According to r2SCAN+rVV10, InCd2NaTe4 (space group I-42m) has a ΔHf of -0.60 eV per atom.
According to DFT-r2SCAN, Y2O3 (space group R-3c) has a bulk modulus of 148 GPa. In experiments on Y2O3 (Ia-3), the bulk modulus is 149.5 GPa (single crystal, Brillouin scattering).
At the DFT-r2SCAN level, the dilute B_Si defect in tetragonal tungsten disilicide (remark: with a chemical potential of -0.46 eV for the replaced atom) shows a solution energy relative to the elemental solute of 1.03 eV.
At the DFT-r2SCAN level, Ga3Pd4NiLa2 (space group P-4m2) shows a principal component of the electric field gradient at the lanthanum site of -2.23 ×10²¹ V/m², an asymmetry parameter of the electric field gradient at La of 0.85, a La quadrupolar coupling constant CQ (absolute value) of 11.1 MHz, a frequency of the uppermost La NQR line of 2.20 MHz, a principal component of the electric field gradient at the nickel site of -0.80 ×10²¹ V/m² and an asymmetry parameter of the electric field gradient at Ni of 0.00.
At the r2SCAN+rVV10 level, LaGeSb (space group Cmcm) shows a lanthanum 5d density of states at the Fermi energy per eV per lanthanum atom of 0.32, a lanthanum 4f density of states at the Fermi energy per eV per lanthanum atom of 0.071, a germanium 4s density of states at the Fermi energy per eV per germanium atom of 0.007, a germanium 4p density of states at the Fermi energy per eV per germanium atom of 0.19, an antimony 5s density of states at the Fermi energy per eV per antimony atom of 0.040 and an antimony 5p density of states at the Fermi energy per eV per antimony atom of 0.23.
According to DFT-r2SCAN, BiAu4Ag4 (space group I4/mmm) has a real part of the dielectric function at 633 nm of -18 and an imaginary part of the dielectric function at 633 nm of 19.
At the DFT-r2SCAN level, Ca2LaNbO6 (space group R3) (at 600 K) shows a frequency below which phonons contribute 50% of κL in 100 nm grains of 56 cm-1 and a frequency below which phonons contribute 90% of κL in 100 nm grains of 230 cm-1.
According to r2SCAN+U, CrFeO3 (space group R-3) (temperature: 300 K) has a median free path ℓ of the phonons that carry heat of 67 nm, a median group velocity of heat-carrying phonons of 4.3 km/s and a median heat-carrier lifetime of 14 ps.